Computed values

tetragonal CO₂ (carbon dioxide) (#136) / PBE0 / theoretical minimum direct energy gap 10.71 eV
trigonal ZnO (zinc(II) oxide) (#156) / DD-r²SCANH / theoretical minimum direct energy gap 3.207 eV [lab value: ZnO (P63mc): band gap 3.2 eV (300 K)]
tetragonal AgO₄ScSn (#82) / HSE06 / theoretical minimum direct energy gap 3.222 eV
triclinic C₂INO (#2), at a pressure of 4 GPa / HSE06+D3 / theoretical minimum direct energy gap 2.305 eV
orthorhombic SnI₂ (tin diiodide) (#62) / HSE06 / theoretical minimum direct energy gap 2.681 eV [lab value: SnI2 (layered 2H-PbI2 type (1T) monolayer, P-3m1): band gap 2.9 eV (monolayer, film, scanning tunnelling spectroscopy)]
trigonal AsGa₃Sb₂ (#156), at a pressure of 2 GPa / HISS+SOC (remark: doubtful) / theoretical minimum direct energy gap 0.201 eV
2H-CuAlO2 (P63/mmc), +0.5% biaxial strain in the (10-10) plane / LDA / theoretical minimum direct energy gap 2.514 eV
zinc aluminate spinel, ε_biax = +3.6% in the (111) plane / PBEsol / theoretical minimum direct energy gap 3.223 eV
AuScTe2 (I-42d), on the lattice of AgScTe2 / r2SCAN / theoretical minimum direct energy gap 1.476 eV
cubic HHfN (#216) / revPBE0 / theoretical minimum direct energy gap 4.049 eV
rhombohedral F₃O₃Rb₃W (#146), [11̄00], [112̄0] shear strain component = +1.5% / r²SCAN+D3(BJ) / theoretical minimum direct energy gap 5.025 eV
C18H14O2Se2 (P-1) / evGW0@r²SCAN / theoretical minimum direct energy gap 2.468 eV
triclinic O₁₁Sc₂Si₄ (#2) / DD-RSH-CAM / theoretical minimum direct energy gap 8.606 eV
orthorhombic CN (#58), -4.5% biaxial strain parallel to (010), zero out-of-plane strain / HISS / theoretical minimum direct energy gap 7.876 eV / elastic strain energy 101.7 meV atom⁻¹ / mean in-plane stress σ∥ (positive = tensile) -66.50 GPa
CsKNa2Te2 (P4mm), -1.2% biaxial strain in the (110) plane / PBEsol / theoretical minimum direct energy gap 1.982 eV
monoclinic CaP₄ (#14) / PBEsol / theoretical minimum direct energy gap 0.815 eV